- Ga3VO7 (space group R3m), +1% equibiaxial strain in (11-20): r2SCAN+rVV10 V/N 11.9 Å³ per atom
- Hf2Ni3CuAl2 (space group P3m1), under 6 GPa: DFT-r2SCAN V/N 13.9 Å³ per atom
- Zr2O (space group P-31m): r2SCAN+rVV10 V/N 15.8 Å³ per atom
- HgCdOSe (space group Pca21): DFT-r2SCAN V/N 21.5 Å³ per atom
- ordered In1.5Ga0.5S2Te (space group Cm), under 1.5 GPa: DFT-r2SCAN V/N 27.9 Å³ per atom
- CaBiIn2Te4 (space group P2/m): r2SCAN+rVV10 V/N 31.9 Å³ per atom
- Ba4Pt2ZnCuSb4 (space group Imm2): DFT-HSE06 V/N 30.1 Å³ per atom
- ordered YInSe2.5S0.5 (space group Cm), -1.5% strain applied along the [001] axis: DFT (LDA) V/N 26.5 Å³ per atom
- VPd3 (space group R-3m): DFT-PBEsol V/N 14.1 Å³ per atom [experiment: VPd3 (I4/mmm): volume 14.34 Å³/atom (diffraction)]
- Eu5O4(SeO3)2I3 (space group C2/m): DFT-r2SCAN V/N 19.3 Å³ per atom
- Cs2MgI4 (space group I4/mmm): BLYP V/N 52.2 Å³ per atom
- scheelite-type BiAsO4: SCAN+rVV10 V/N 12.6 Å³ per atom [experiment: volume 12.58 Å³/atom (diffraction)]